First-principles data

orthorhombic VHgNaO4 (Cmcm, orthorhombic) by r²SCAN+rVV10 => formation energy per atom -1.92 eV atom⁻¹
tetragonal CuEuAs (I41md, tetragonal) by PBE => volume 21.3 Å³ per atom
rhombohedral CaZrB2O6 (R-3, rhombohedral) by r²SCAN, of the electrons alone => refractive index anisotropy (Δn) 0.135, refr. index 1.817
monoclinic BaN6 (P21/m, monoclinic) by HSE06 (remark: without LO-TO splitting) => maximum zone-center phonon frequency (no LO-TO splitting) 2254 1/cm
LiGaSiO4 (Imma) by r2SCAN => volume 8.8 Å³ per atom; vs measured: LiGaSiO4 (R3): volume = 11.64 Å³/atom (diffraction)
monoclinic LaLi3As2 (C2/m, monoclinic), nonmagnetic calculation by PBE => ρ 4.40 g cm⁻³, cohesive energy Ec 3.43 eV atom⁻¹
GeSi alloy (Si fraction: 10%, dopant: Zn, doping level: 10^16.9/cm³, growth temperature: 650 °C) by r²SCAN => decimal logarithm of the hole number density per cubic centimetre 17.77, acceptor ionisation energy 0.0285 eV, log10 dopant solubility [cm^-3] 18.91, supersaturation expressed as a chemical potential difference -0.416 eV
rhombohedral ScKO2 (R-3m, rhombohedral) by r²SCAN, of the electrons alone, at long wavelengths => refr. index 1.898, refractive index anisotropy (Δn) 0.168
AlB2-type ScB2, biaxial ε∥ = +0.8%, (10-10) plane by PBEsol => lowest zone-center optical phonon frequency (negative if imaginary) 415.9 1/cm, λe-ph 0.309, electronic mean free path at T = 300 K 13.18 nm
Li2EuSn (Fm-3m) by r²SCAN+rVV10 => formation energy per atom -0.58 eV atom⁻¹
tetragonal AgTlI2 (I4/mcm, tetragonal) by PBE => ρ 6.60 g cm⁻³, energy relative to competing phases 32 meV per atom, cohesive energy Ec 2.24 eV atom⁻¹
tetragonal HfZrCa2O6 (P4/mmm, tetragonal) by PBEsol (remark: doubtful) => harmonic average of the effective mass of holes over crystal directions 1.272 mₑ